Simulation summary

According to PBEsol+DMFT, Pt7Ni2 (space group P-31m) (+1.6% biaxial strain in the (11-20) plane) has a γ of 62.019 mJ/(mol K²).

According to DFT (r2SCAN), BaHCl (space group P4/nmm) has a heat capacity at constant volume (50 K) of 23.7 J/(mol K), a heat capacity at constant volume (100 K) of 40.2 J/(mol K), a heat capacity at constant volume (200 K) of 49.8 J/(mol K), a heat capacity at constant volume (298 K) of 57.0 J/(mol K), a heat capacity at constant volume (600 K) of 68.1 J/(mol K) and a heat capacity at constant volume (1000 K) of 72.0 J/(mol K).

At the r2SCAN, harmonic, at constant volume level, ThMn7Pt24 (space group Pm-3m) shows a harmonic heat capacity CV at 298 K (r2SCAN) of 768 J/(mol K).

According to r2SCAN+rVV10, amorphous Sn56Si30In14 oxide (remark: a learned potential made the glass) has a lattice vibrational entropy at room temperature of 2.23 k_B per atom and a zero point energy EZP of 78.5 meV per atom.

Measurements on WB (I41/amd) find a heat capacity of 33.52 J/(mol K) (298.16 K). At the r2SCAN, harmonic, at constant volume level, WB (tungsten monoboride) (space group Pnma) shows a harmonic heat capacity CV at 298 K (r2SCAN) of 37.4 J/(mol K).

At the PBEsol+DMFT level, TiCu4Al (space group Cmmm) shows a γ of 5.292 mJ/(mol K²).

At the DFT (r2SCAN) level, Y2Pt3Zn5 (space group Cmc2_1) shows a formation energy relative to the convex hull of 43 meV per atom, a cohesive energy of 4.04 eV atom⁻¹, a DOS(EF) of 0.40 per eV per atom, a Sommerfeld parameter γ from the bare DOS at EF of 9.5 mJ/(mol K²), a ρ_calc of 10.16 g/cc and a spin-orbit-corrected formation energy per atom of -0.756 eV atom⁻¹.

According to DFT (PBEsol), Al2PAs (space group P2_1/m) has a lowest optical-branch frequency at the BZ center (negative for an imaginary mode) of 59.42 cm-1, an average linear CTE at room temperature of 3.656 ppm/°C, a macroscopic Grüneisen parameter at room temperature of 0.484, a molar heat capacity at constant pressure and 300 K of 86.56 J/(mol K) and an entropy at 298.15 K of 100.56 J/(mol K).

At the DFT (r2SCAN) level, BaSr5Au6 (space group Cmmm) shows a formation energy relative to the convex hull of 58 meV per atom, a cohesive energy of 3.39 eV atom⁻¹, a DOS(EF) of 0.66 per eV per atom, a Sommerfeld parameter γ from the bare DOS at EF of 18.6 mJ/(mol K²), a ρ_calc of 8.60 g/cc and a spin-orbit-corrected formation energy per atom of -0.750 eV atom⁻¹.

At the r2SCAN+rVV10 level, amorphous C56B35H9 at 2.450 g/cm³ (remark: a learned potential made the glass) shows a lattice vibrational entropy at room temperature of 0.678 k_B per atom and a zero point energy EZP of 159 meV per atom.

At the DFT (r2SCAN) level, Mg5PtAu2 (space group Pbam) shows a formation energy relative to the convex hull of 32 meV per atom, a cohesive energy of 3.23 eV atom⁻¹, a DOS(EF) of 0.33 per eV per atom, a Sommerfeld parameter γ from the bare DOS at EF of 6.24 mJ/(mol K²), a ρ_calc of 8.24 g/cc and a spin-orbit-corrected formation energy per atom of -0.588 eV atom⁻¹.

According to PBEsol+DMFT, VTe3 (space group Cmcm) has a γ of 5.784 mJ/(mol K²).

According to PET-OMAD-S (machine-learned potential), Mg2Si2AsP3 (space group C2) has an average linear CTE at room temperature of 3.774 ppm/°C, a macroscopic Grüneisen parameter at room temperature of 0.463, a molar heat capacity at constant pressure and 300 K of 170.32 J/(mol K) and an entropy at 298.15 K of 198.80 J/(mol K).

When IrGe (Pnma) is measured, the band gap is 0 eV (a metal, no gap) and the Sommerfeld coefficient is 3.52 mJ/(mol K²) (below 6 K, from the heat capacity, on a polycrystal). According to PBEsol+DMFT at 600 K with a fixed double counting, paramagnetic, IrGe (space group Pnma) has an Eg (DMFT, paramagnetic) of 0.0 eV, a m*/m_DFT from DMFT of 1.07, a coefficient of the T-linear electronic heat capacity per formula unit in DMFT of 2.5 mJ/(mol K²), a DMFT local moment μ_loc (instantaneous) of 1.249 μB and a long-lived local magnetic moment (DMFT) of 0.05 μB.

At the DFT (r2SCAN) level, La2RuPd3As4 (space group P-4m2) shows a formation energy relative to the convex hull of 88 meV per atom, a cohesive energy of 4.71 eV atom⁻¹, a DOS(EF) of 0.31 per eV per atom, a Sommerfeld parameter γ from the bare DOS at EF of 7.3 mJ/(mol K²) and a ρ_calc of 8.55 g/cc.

At the r2SCAN+rVV10 level, LaZrSb2 (space group R-3m) shows a formation energy relative to the convex hull of 57 meV per atom, a cohesive energy of 5.07 eV atom⁻¹, a DOS(EF) of 0.57 per eV per atom, a Sommerfeld parameter γ from the bare DOS at EF of 5.36 mJ/(mol K²), a ρ_calc of 6.76 g/cc and a spin-orbit-corrected formation energy per atom of -1.124 eV atom⁻¹.